DFT results

DFT-HSE06 run on Heusler GaCu2Sc (Fm-3m) finished: DOS within ~0.2 eV of EF = 0.251 states/eV per atom, average Fermi velocity = 7.770 10⁵ m/s
DFT-r2SCAN run on NiAgK2Br6 (R-3) finished: DOS within ~0.2 eV of EF = 0.169 states/eV per atom, spin polarisation of the electronic states near the Fermi level = 98.83 %, largest local spin magnetic moment μ_spin = 1.235 μB
DFT (LDA) run on ReLiCl6 (C2/m) finished: DOS within ~0.2 eV of EF = 0.550 states/eV per atom, spin polarisation of the electronic states near the Fermi level = 93.86 %, largest local spin magnetic moment μ_spin = 1.483 μB
DFT-r2SCAN run on PtAu (P63/mmc) finished: DOS within ~0.2 eV of EF = 0.504 states/eV per atom, average Fermi velocity = 7.306 10⁵ m/s, direction-averaged ωp = 6.853 eV, Drude plasma frequency for light polarized in the basal plane = 7.292 eV, ωp ∥ c = 5.878 eV, orientation-averaged ρλ product = 8.600 10⁻¹⁶ Ω m²
DFT (LDA) run on AlSrF6 (Fm-3m) finished: DOS within ~0.2 eV of EF = 1.633 states/eV per atom
PBEsol+U run on NbO (P4/nmm), on the lattice of VO finished: DOS within ~0.2 eV of EF = 0.354 states/eV per atom, average Fermi velocity = 6.979 10⁵ m/s
DFT-HSE06 run on rhombohedral Bi (R-3m), +2.25% shear strain between [1-100] and [11-20] (remark: doubtful: the k-mesh, or the interpolation on it, may be too coarse) finished: DOS within ~0.2 eV of EF = 0.050 states/eV per atom
rev-vdW-DF2 run on TaS2, sheet, two layers, turned 180°, S over Ta finished: DOS within ~0.2 eV of EF = 0.797 states/eV per atom, interlayer binding energy of the bilayer = 0.361 J m⁻²
WC run on EuMgBi2 (I4/mmm) (remark: doubtful: the average over energy may be far from the value at the Fermi level itself, and can even change the other way) finished: DOS within ~0.2 eV of EF = 1.106 states/eV per atom, spin polarisation of the electronic states near the Fermi level = 87.96 %
BEEF-vdW run on Ta2V2CN (Imm2) finished: DOS within ~0.2 eV of EF = 0.848 states/eV per atom
DFT-PBEsol run on LaNiO3 (Pm-3m) finished: DOS within ~0.2 eV of EF = 0.302 states/eV per atom
r2SCAN-L run on Co (Im-3m) finished: DOS within ~0.2 eV of EF = 1.241 states/eV per atom, average Fermi velocity = 3.855 10⁵ m/s, spin polarisation of the electronic states near the Fermi level = -77.79 %, largest local spin magnetic moment μ_spin = 1.826 μB, total energy with respect to the Pm-3n structure = -44.39 meV per atom [measured: Co (Im-3m): ordered moment = 1.7 μB (film, for Co)]